{"formula": "antifluorite Rb2Te", "sg": "Fm-3m", "xc": "GW (G0W0@PBE)", "calculated band gap [eV]": 3.45, "experiment": "Rb2Te (phase not stated): band gap = 3.3 eV"}
{"formula": "defect chalcopyrite CdIn2Te4", "xc": "PBE+D4", "calculated band gap [eV]": 0.80, "experiment": "band gap = 1.27 eV (optical absorption)"}
{"formula": "ordered TaTe0.5Se1.5", "sg": "#156", "xc": "r²SCAN+rVV10", "density [g/cm³]": 8.48, "energy above competing phases [meV/atom]": 19, "cohesive energy [eV/atom]": 5.29, "states at Fermi level [per eV per atom]": 0.40}
{"formula": "UOCl3", "sg": "Cmcm", "xc": "r²SCAN+rVV10", "density [g/cm³]": 4.74, "cohesive energy [eV/atom]": 4.99}